Computed values

When Rh2Y2La3 (space group C2/m) is calculated with r2SCAN, the La 5d contribution to N(E_F) in states per eV per La atom is 0.92, the La 4f contribution to N(E_F) in states per eV per La atom is 0.10, the Y 4d contribution to N(E_F) in states per eV per Y atom is 0.93 and the Rh 4d contribution to N(E_F) in states per eV per Rh atom is 0.19.

We ran r²SCAN+U on Ca2Cu3O4Br2 (space group I4/mmm) and found that its magnetization is 0.063 T.

When Hf8NiTe6 (space group Pmmn) is calculated with r2SCAN, the E_f is -0.72 eV/atom.

When VTa2C2Si (space group I4mm) is calculated with PBEsol, the lowest optical phonon frequency at Γ (imaginary shown as negative) is 80.80 cm⁻¹.

We ran r²SCAN+U on HfMnSr2O6 (space group I4/m) (at 300 K) and found that its third-order force as a percentage of the second-order force for classical thermal displacements is 12, its 4ph percentage of the scattering rate of heat-carrying modes is 15 and its percentage of lattice thermal conductivity from wave-like tunnelling is 12.

When the (10-10) surface of EuAg5 (space group P6/mmm) (ending in half a plane of Ag over EuAg) is calculated with r2SCAN, the electron work function is 3.41 eV.

We ran r2SCAN on AlPd6Ti5 (space group Immm) and found that its aluminum electric field gradient (V_zz) is 0.85 ×10²¹ V/m², its asymmetry parameter of the electric field gradient at Al is 0.85, its Al quadrupolar coupling constant C_Q (absolute value) is 3.00 MHz and its highest pure quadrupole resonance frequency of aluminum is 0.814 MHz.

When KIO3 (space group P6_3) is calculated with PBEsol (remark: without LO-TO splitting), the highest optical phonon frequency at Γ is 803 cm⁻¹.

When NiCr2 (space group Fmmm) is calculated with AM05, the E_f is 0.05 eV/atom.

When GaTi2N (space group P6_3/mmc) is calculated with r2SCAN, the modulus of rigidity (G) is 120 GPa, the Young modulus is 292 GPa, the Poisson's coefficient ν is 0.22, the theoretical density is 5.78 g/cm³, the hydrostatic bulk modulus is 171 GPa and the universal anisotropic index is 0.05. Measurements on it find a density of 5.75 g/cm³ (hexagonal, calculated from lattice parameters) and a bulk modulus of 189 GPa (powder, synchrotron XRD in a diamond anvil cell to 50 GPa).

We ran r²SCAN+U and HSE06 on CdCrF6 (space group R-3) and found that its electronic dielectric constant is 2.54, its ionic dielectric constant ε_ion is 4.33, its index of refraction is 1.60, its n_max − n_min is 0.023, its sub-bandgap reflectance is 0.053 and its electronic part of the polarisability (α_el) is 8.64 Å³ per formula unit.

When K3PaF7 (space group Cm) is calculated with r2SCAN, the E_f is -3.58 eV/atom.